{"formula": "tantalum(V) oxide (Ta2O5)", "sg": "C2/m", "case": "+2.4% [001] uniaxial strain", "measured": "unstrained Ta2O5 (Pmmm): volume = 12.73 Å³/atom (diffraction)", "xc": "HSE06", "volume per atom [A^3/atom]": 18.3}
{"formula": "V2Cr3Si3", "sg": "Ibam", "xc": "r2SCAN", "magnetic moment [μ_B/atom]": 0.00}
{"formula": "K2PdS2", "sg": "Immm", "case": "(100) surface, film 7.2 angstroms in thickness", "xc": "PBEsol+DMFT", "largest persistent d-electron local moment in the paramagnet [μB]": 0.011, "maximum instantaneous local moment of a d shell [μB]": 0.749}
{"formula": "NbAgZn2", "sg": "P4/mmm", "xc": "r2SCAN", "bulk resistivity times mean free path along the axis where the product is largest [×10⁻¹⁶ Ω m²]": 18.9}
{"formula": "CaAgTeCl", "sg": "R-3m", "xc": "LDA", "volume per atom [A^3/atom]": 24.6}
{"formula": "Ba2MoO5", "sg": "P1", "case": "(01-1) surface, ending in O (out of BaO) over O, MoO, Ba (out of BaO) and O, from the bulk band edges", "xc": "HSE06", "surface ionization energy [eV]": 5.89}
{"formula": "ponomarevite (K4Cu4OCl10)", "xc": "r2SCAN", "E_f [eV per atom]": -1.40}
{"formula": "Pb2SnSTe2", "sg": "P3m1", "case": "at 6 GPa", "xc": "CHGNet 0.3.0 (machine-learned potential)", "softest optical mode frequency at q = 0 (negative if unstable) [1/cm]": 31.02}
{"formula": "Hf3Zn3N", "sg": "Fd-3m", "case": "(110) surface", "xc": "PBEsol", "surface energy σ [J/m²]": 2.14}
{"formula": "TlTaSe3", "sg": "Pnma", "case": "(001) surface, film 7.4 angstroms in thickness", "xc": "HSE06", "surface electron affinity χ [eV]": 4.51}
{"formula": "Rb3YAc2S6", "sg": "C2/m", "xc": "r2SCAN+rVV10", "number of electrons in occupied 3p states per S atom": 4.9, "centre of gravity of the occupied S 3p states with respect to the top of the valence band [eV]": -0.95}
{"formula": "YCu2", "sg": "Imma", "case": "dilute Mn solute", "xc": "r2SCAN", "remark": "it replaces Cu", "solution energy referenced to the solute chemical potential at saturation [eV]": 0.49, "solute relaxation volume [Å³ per solute atom]": 4.5, "impurity moment μ_imp [μB]": 3.8}
{"formula": "Ca2PtN2", "sg": "I4/mmm", "case": "at 300 K", "xc": "r2SCAN", "cubic anharmonic force as a percentage of the harmonic force at classical thermal displacements": 20, "4ph percentage of the scattering rate of heat-carrying modes": 5, "tunnelling contribution as a percentage of thermal conductivity": 1}
{"formula": "Pt5Cu", "sg": "Cmmm", "xc": "vdW-DF2", "remark": "doubtful: it includes the strain energy of another functional's geometry", "E_f [eV per atom]": 0.08}
{"formula": "wurtzite aluminum nitride", "sg": "P6_3mc", "case": "C–Hf defect pair (CN–HfAl)", "xc": "r2SCAN", "metastable (3+/2+) level relative to the valence band maximum [eV]": -0.69}
{"formula": "Sn(100)/orthorhombic perovskite-structured NaTaO3(120) interface", "xc": "r2SCAN+rVV10", "remark": "this method failed a lab check: a work of adhesion's change between two substrates", "interfacial cleavage energy [J/m²]": 0.40, "adhesion work (no more than twice the surface energy of the metal) [J/m²]": 0.40, "contact angle (CA) [degrees]": 109}
{"formula": "Zr4In5Ga2", "sg": "P2/m", "xc": "r2SCAN", "electric field gradient V_zz at Ga [×10²¹ V/m²]": 3.03, "gallium electric field gradient (EFG) asymmetry parameter": 0.58, "size of the Ga NMR quadrupolar coupling C_Q [MHz]": 12.5, "highest zero-field quadrupole resonance frequency of the Ga nuclei [MHz]": 6.60}
{"formula": "MgCd2ZnSb4", "sg": "Pc", "xc": "HSE06", "theoretical minimum direct band gap [eV]": 0.75}
{"formula": "Y2AuAl", "sg": "P4/mmm", "xc": "r2SCAN", "CIELAB lightness": 80, "redness (a*)": 0.00, "b* (CIELAB color)": 7, "C* value in CIELAB color space": 7}
{"formula": "orthorhombic barium fluoride", "sg": "Pnma", "measured": "bulk modulus = 51 GPa (powder, X-ray diffraction in helium)", "xc": "r2SCAN", "bulk modulus [GPa]": 61}
{"formula": "NaCuMnSe2", "sg": "Cm", "xc": "HSE06", "theoretical VBM–CBM gap [eV]": 1.77}
{"formula": "titanite-type CaSi2O5", "xc": "vdW-DF-cx", "C33 [GPa]": 357, "C44 [GPa]": 21.1, "C66 [GPa]": 88.7}
{"formula": "amorphous In11Sn7S82 (at.%)", "xc": "r2SCAN+rVV10", "remark": "a learned potential made the glass", "mean Born charge of In [e]": 3.07, "mean Born charge of S [e]": -0.68, "mean Born charge of Sn [e]": 3.32}
{"formula": "VMo4GeSi2", "sg": "C2/c", "xc": "BEEF-vdW", "D(E) averaged from about 0.4 eV below to about 0.4 eV above E_F [states/eV per atom]": 0.605}